{"formula": "CdPHO3 (R-3, hexagonal axes, 108 atoms per cell, 293 K, diffraction)", "source": "measured", "cell volume [Å³]": 1320}
{"formula": "MoSi2 (C11b, I4/mmm, Z = 2)", "source": "measured", "cell volume [Å³]": 81}
{"formula": "AlAs (cubic, F-43m, 8 atoms per cell, 300 K)", "source": "measured", "cell volume [Å³]": 181}
{"formula": "CeVO4 (I41/amd, 24 atoms per cell, diffraction)", "source": "measured", "cell volume [Å³]": 354}
{"formula": "Nb3Ir (Pm-3n, 8 atoms per cell, diffraction)", "source": "measured", "cell volume [Å³]": 135}
{"formula": "USi2 (P6/mmm, 3 atoms per cell, diffraction)", "source": "measured", "cell volume [Å³]": 60}
{"formula": "CdCO3 (calcite structure, R-3c, hexagonal axes, 30 atoms per cell, powder, 300 K, energy-dispersive XRD)", "source": "measured", "cell volume [Å³]": 341}
{"formula": "Ba3P4 (Fdd2, Z = 8, diffraction)", "source": "measured", "cell volume [Å³]": 1670}
{"formula": "Ti4Ni4Si7 (Co4Zr4Ge7 type, I4/mmm, Z = 4)", "source": "measured", "cell volume [Å³]": 782}
{"formula": "Ho2Ti3Si4 (P41212, 36 atoms per cell, diffraction)", "source": "measured", "cell volume [Å³]": 622}
{"formula": "Pa (Pa type, I4/mmm, 2 atoms per cell)", "source": "measured", "cell volume [Å³]": 50}
{"formula": "Ag5Cd8 (gamma-brass type (D8_2), I-43m, 52 atoms per cell)", "source": "measured", "cell volume [Å³]": 995}
{"formula": "TiZn3 (cubic, Pm-3m, 4 atoms per cell)", "source": "measured", "cell volume [Å³]": 61}
{"formula": "BaSi6N8O (Imm2, 32 atoms per cell, X-ray diffraction)", "source": "measured", "cell volume [Å³]": 376}
{"formula": "HgGa2Se4 (tetragonal, I-4, 14 atoms per cell, ordered phase)", "source": "measured", "cell volume [Å³]": 352}
{"formula": "Ba5Nb4O15 (5H, P-3m1, Z = 1)", "source": "measured", "cell volume [Å³]": 342}
{"formula": "Y3Al2 (P42/mnm, 20 atoms per cell)", "source": "measured", "cell volume [Å³]": 519}
{"formula": "MoS2 (α (rhombohedral, hR3), R3m, hexagonal axes, 9 atoms per cell)", "source": "measured", "cell volume [Å³]": 159}
{"formula": "Ni2P (P-62m, Z = 3, diffraction)", "source": "measured", "cell volume [Å³]": 100}
{"formula": "Sr (hcp, P63/mmc, 2 atoms per cell, 688 K)", "source": "measured", "cell volume [Å³]": 114}
{"formula": "Na8Al6Si6O24Cl2 (sodalite, P-43n, Z = 1, synthetic, prepared at 900 C in nitrogen)", "source": "measured", "cell volume [Å³]": 703}
{"formula": "MnSnNi2 (Fm-3m, 16 atoms per cell)", "source": "measured", "cell volume [Å³]": 222}
{"formula": "Cd (hcp, P63/mmc, 2 atoms per cell, 300 K)", "source": "measured", "cell volume [Å³]": 43}
{"formula": "AgNbO3 (Pbcm, 40 atoms per cell, polycrystal, 295 K)", "source": "measured", "cell volume [Å³]": 486}